Calculated properties

| crystal | space group | system | theory | remark | theoretical band gap [eV] | lab value |
|---|---|---|---|---|---|---|
| KGeH2 | P1 | - | r2SCAN | - | 2.26 | - |
| monoclinic C$_{14}$H$_{18}$MgO | C2/c | - | HSE06 | - | 5.01 | - |
| C11H8Br2N4 | Cc | - | HSE06 | - | 2.72 | - |
| alpha-HgS | - | - | G0W0 with spin-orbit coupling | - | 2.34 | band gap = 2.0 eV |
| tetragonal Mo$_{4}$RuW | P4/mmm | - | rev-vdW-DF2 | - | 0.00 | - |
| ZrCoZn | Cmcm | +1.6% uniaxial strain along [001] | HISS | - | 0.00 | - |
| Sr2MgH6 | P-3m1 | - | HSE06 | - | 3.72 | - |
| hexagonal Ga$_{2}$Pt$_{4}$VZr | P-6m2 | superlattice, 1/1 stacking | HSE06 | - | 0.00 | - |
| inverse perovskite InNTi$_{3}$ | - | - | LDA | - | 0.00 | - |
| hexagonal Se$_{3}$TeV$_{2}$ | P-6m2 | - | HSE06 | - | 0.00 | - |
| orthorhombic SSiTe | Ima2 | - | HSE06+D3 | - | 1.59 | - |
| tetragonal Cu$_{2}$LuO$_{4}$ | I4$_{1}$/a | - | r2SCAN | - | 0.38 | - |
| thiourea (CH4N2S) phase VI | Pnma | at 2 GPa | DD-r²SCANH | - | 5.50 | - |
| monoclinic GaLaO$_{6}$W | P2$_{1}$/m | - | r2SCAN | - | 3.43 | - |
| trigonal Be$_{2}$LiNaSb$_{2}$ | P-3m1 | - | HSE06 | - | 1.37 | - |
| (10-10) trigonal AlHf$_{2}$MgNi$_{4}$ surface | P-3m1 | t$_{film}$ = 3.6 Å | PBEsol | - | 0.00 | - |
| InAl5As3P3 | P3m1 | at 1.5 GPa | GLLB-SC | - | 1.32 | - |
| monoclinic CeN$_{6}$Pa$_{2}$Pu$_{3}$ | C2/m | - | HSE06 | - | 0.00 | - |
| monoclinic BaO$_{3}$PtSr | C2/m | - | HSE06 | - | 2.16 | - |
| cubic Fe$_{4}$GaIn$_{3}$Mn$_{8}$ | Pm-3m | - | PBEsol | - | 0.00 | - |
| trigonal Ge$_{2}$O$_{9}$Sr$_{3}$Ti | P-3m1 | - | HSE06 | - | 4.20 | - |
| K2TcF6 | P-3m1 | - | HSE06 | - | 4.42 | - |
| orthorhombic Br$_{5}$C$_{2}$F$_{6}$SeTa | Cmc2$_{1}$ | - | DSH | - | 4.78 | - |
| tetragonal BiIO | - | lattice parameters and atomic positions from r2SCAN+rVV10 | DD-RSH-CAM with spin-orbit coupling | - | 2.20 | band gap = 1.79 eV (matlockite (PbFCl) type) |
| (001) tetragonal BLaNRh surface | P4/nmm | t$_{film}$ = 14.9 Å | HSE06 | - | 0.00 | - |
| cubic Ba$_{2}$O$_{6}$SbTb | Fm-3m | - | HSE06 | 4f levels left out | 5.66 | - |
| garnet-type Ca$_{3}$In$_{2}$O$_{12}$Si$_{3}$ | - | - | r2SCAN | - | 4.57 | - |
| tetragonal Fe$_{3}$Ni$_{12}$W | P4/mmm | - | HSE06 | - | 0.00 | - |
| cubic GeMnTaV | F-43m | fixed VCrMnGe cell | SCAN | - | 0.00 | - |
| tetragonal BaGe$_{2}$Mg$_{4}$Si | P4/mmm | - | PBEsol+D3(BJ) | - | 0.00 | - |
| orthorhombic As$_{3}$B$_{2}$Ga | Imm2 | fixed GaB$_{2}$P$_{3}$ cell | CAM-B3LYP | - | 3.64 | - |
| monoclinic Li$_{2}$Rb$_{2}$Te$_{4}$Th | C2/m | - | HSE06 | - | 2.06 | - |